DFT-HSE06 predicts that CdPdF4 (space group I4/mcm) has a calculated minimum vertical gap between the valence and conduction bands of 3.37 eV.
DFT-r2SCAN predicts that trigonal LaGdAu2Ge2 (space group P3m1) has a total magnetic moment per atom of 0.0 μ_B/atom.
DFT-r2SCAN gives tetragonal Ti2NiAl5Si2 (space group I4/mmm) (without spin polarization) a ρ of 4.02 g/cm³, a cohesive energy E_c of 4.58 eV atom⁻¹ and a DOS(E_F) of 0.28 per eV per atom.
DFT-PBE gives GeS2-II an average volume per atom of 25 Å^3/atom. When it is measured, the volume is 22.88 Å³/atom (diffraction).
DFT-r2SCAN predicts that monoclinic Ba3Zn2As4 (space group C2/m) has a ρ of 5.52 g/cm³, a signed distance to the hull of all other phases (positive above) of 5 meV atom⁻¹, a cohesive energy E_c of 3.33 eV atom⁻¹ and a DOS(E_F) of 0.09 per eV per atom.
DFT-r2SCAN predicts that YSc2Be2P2 (space group R-3m) has a total magnetic moment per atom of 0.0 μ_B/atom.
r²SCAN, of the electrons alone, at long wavelengths gives Mg2TiO4 (space group R3m) an optical index n of 1.921 and an optical anisotropy Δn of 0.077. When Mg2TiO4 (cubic, Fd-3m) is measured, the refractive index is 1.959 (at 589 nm).
r²SCAN+rVV10 gives Li2MgSiSe4 (space group Pna21) a calculated minimum vertical gap between the valence and conduction bands of 3.20 eV.
DFT-r2SCAN predicts that the (111) face of orthorhombic LaCuGe2 (space group Cmcm) has a vacuum work function of 3.5 eV.
r²SCAN+rVV10 predicts that PbHfBr6 (space group R-3) has a calculated energy band gap of 2.8 eV.
DFT-r2SCAN gives glaserite-type K3YbV2O8 a ρ of 3.85 g/cm³, a signed distance to the hull of all other phases (positive above) of -40 meV atom⁻¹ and a cohesive energy E_c of 5.34 eV atom⁻¹.
DFT-PBEsol gives α-quartz SiO2 (space group P3_121) (pressurized to 2 GPa) a calculated energy band gap of 5.8 eV. As measured, SiO2 (quartz, P3121) at ambient pressure has a band gap of 9.0 eV (approximate).
DFT-r2SCAN gives rhombohedral BeSiF6 (space group R-3) a ρ of 3.43 g/cm³ and a cohesive energy E_c of 5.04 eV atom⁻¹.
DFT-PBE gives tetragonal CaCo2Sb2 (space group P4/nmm) an average volume per atom of 20 Å^3/atom.
DFT-r2SCAN predicts that hexagonal WMo2C3 (space group P-62m) has a ρ of 10.99 g/cm³, a signed distance to the hull of all other phases (positive above) of 1 meV atom⁻¹, a cohesive energy E_c of 7.18 eV atom⁻¹ and a DOS(E_F) of 0.18 per eV per atom.
DFT-HSE06 gives huntite-type YGa3(BO3)4 (space group R32) a calculated minimum vertical gap between the valence and conduction bands of 7.02 eV, a ρ of 4.62 g/cm³ and a signed distance to the hull of all other phases (positive above) of 4 meV atom⁻¹.
PBE+D3(BJ) gives rhombohedral WSTe (space group R3m) an average volume per atom of 20 Å^3/atom.
RPBE gives neutral interstitial Nb in monoclinic Y2TaNbO8 (space group C2) (24 atoms per supercell, pure elements as reference) (remark: doubtful: it includes the strain energy of another functional's geometry) an energy of formation of 4.4 eV.
DFT-PBEsol gives rhombohedral Al4C3 (space group R-3m) (+3% biaxial strain in the (11-20) plane) a lowest q = 0 optical phonon frequency ν_opt (minus sign if imaginary) of 165.3 cm⁻¹, a one-third of the trace of the high-frequency dielectric tensor of 8.413 and a polarization-averaged long-wavelength refractive index of 2.901. In the lab, unstrained Al4C3 (hexagonal, R-3m) shows a refractive index of 2.7 (at 589 nm).
DFT-PBEsol gives half-Heusler TiNiSi (-1.2% [001] uniaxial strain) (remark: doubtful) a harmonic mean of the directional hole effective masses of 1.051 mₑ.
DFT-PBE predicts that rhombohedral NaGdO2 (space group R-3m) has a G-modulus of 46 GPa and an elastic modulus (E) of 116 GPa.
DFT-PBEsol gives AlB2-type ZrB2 (remark: without LO-TO splitting) an ω_max(Γ) of 787 cm⁻¹.
DFT-r2SCAN predicts that orthorhombic MgMnSeS (space group Pmm2) has an average volume per atom of 24 Å^3/atom.
DFT-HSE06 predicts that tetragonal CuPdO2 (space group I4_1/amd) has an electronic band gap at the HSE06 level of 1.23 eV.
AMSET in r²SCAN with spin-orbit coupling gives PbSb2O6-type CaSb2O6 (space group P-31m) (temperature: 300, carriers: electrons, doping: 19) a μ_e (AMSET, 300 K) of 69 cm²/Vs, an AMSET thermopower at n = 10¹⁹ cm⁻³ and T = 300 K of -164 μV/K and a maximum n-type power factor at 300 K (AMSET) of 3.3 μW/(cm K²).
DFT-r2SCAN gives hexagonal PuF3 (space group P6_3/mmc) a formation energy of -4.2 eV atom⁻¹. When PuF3 (P-3c1) is measured, the formation enthalpy is -1585.7 kJ/mol (298 K).
DFT-r2SCAN gives monoclinic KNa5Nb2O8 (space group Pm) a ρ of 2.94 g/cm³, a signed distance to the hull of all other phases (positive above) of 42 meV atom⁻¹ and a cohesive energy E_c of 5.00 eV atom⁻¹.
vdW-DF-C09 gives a neutral vacant Ru site in FeSi-type RuSi (space group P2_13) (in the silicon-rich limit, using a cell of 32 atoms) (remark: doubtful: it includes the strain energy of another functional's geometry) an energy of formation of 0.3 eV.
DFT-PBE predicts that rhombohedral BC2N (space group R3m) has a G-modulus of 436 GPa and an elastic modulus (E) of 954 GPa. In the lab, BC2N (cubic (c-BC2N)) shows a shear modulus of 238 GPa (polycrystal, nanostructure, nanocrystalline, Brillouin scattering).
PBE0@PBE gives a sheet of AlPN2 (space group C2/m) (2 layers) a calculated energy band gap of 3.3 eV.
r²SCAN with the coupling to phonons gives Hf3Tc2Zn (space group P-3m1) a r2SCAN Sommerfeld coefficient of 8.00 mJ/(mol K²).
DFT-r2SCAN predicts that L12 Pt3Sn (space group Pm-3m) (+1% biaxial strain in the (001) plane) has a ρ of 17.80 g/cm³, an average nearest-neighbor distance ⟨d_NN⟩ of 2.843 Å, a minimum distance from Sn to its nearest neighbors of 2.843 Å, a longest Sn–X distance (X = first-shell neighbor) of 2.875 Å and a (001) out-of-plane strain of -1.253 %.